PbCdI4 (Pnma), ion: Mn2+ | a hybrid's calculation of manganese's light (HSE06 ΔSCF on r2SCAN+U's structure, scaled to measurement) | Mn²⁺ photoluminescence (PL) energy: 2.1 eV
Mg2ZnS3 (Cmc21) | a hybrid's calculation of manganese's light (HSE06 ΔSCF on r2SCAN+U's structure, scaled to measurement) | Mn²⁺ photoluminescence (PL) energy: 2.215 eV